DFT results

compound & symmetry & case & measured & theory & cell volume per atom [Å³ per atom] \\
\hline
TiVGeC & P6$_{3}$/mmc & randomly substituted solid solution & - & r2SCAN & 12.4 \\
ZrTi$_{2}$Ga$_{4}$ & I4/mmm & - & - & r2SCAN & 16.5 \\
BiCu$_{2}$O$_{2}$(PO$_{4}$) & Pnma & - & volume 11.86 Å³/atom (diffraction) & r2SCAN & 11.9 \\
CsNaCdO$_{2}$ & C2/m & - & - & PBEsol & 18.6 \\
MnFe$_{2}$Pt$_{2}$Co & P4/mmm & - & - & AM05 & 12.8 \\
CaSe$_{2}$O$_{5}$ & C2/c & - & CaSe2O5 (Pbca): volume 14.98 Å³/atom (diffraction) & r2SCAN & 16.0 \\
Mo$_{2}$Al$_{3}$ & C2/m & - & - & HISS & 14.9 \\
CsRbSr$_{2}$Cl$_{6}$ & Cmmm & - & - & PBEsol & 33.5 \\
C$_{6}$H$_{18}$N$_{2}$O$_{10}$Te$_{2}$V$_{2}$ & P2$_{1}$/c & - & volume 9.60 Å³/atom (100 K, diffraction) & r2SCAN+U+rVV10 & 9.3 \\
C$_{4}$H$_{9}$NO$_{4}$S & Pc & - & volume 9.66 Å³/atom (133 K, diffraction) & rVV10 & 9.4 \\
SnGe$_{2}$ & P$\bar{3}$m1 & -0.5% biaxial strain in the (0001) plane & - & PBEsol & 26.5 \\
PbGeSi$_{6}$ & Amm2 & - & - & PET-OMat-S (machine-learned potential) & 23.0 \\
Au$_{2}$CuAs & P4/mmm & - & - & PET-MAD-S 1.6 (machine-learned potential) & 16.7 \\
La$_{6}$Mg$_{2}$CO & Fm$\bar{3}$m & - & - & r2SCAN & 28.4 \\
Nb$_{4}$CTe$_{5}$ & C2/m & - & - & r2SCAN & 23.1 \\
VPd6Sn & P4/mmm & - & - & r2SCAN & 15.3 \\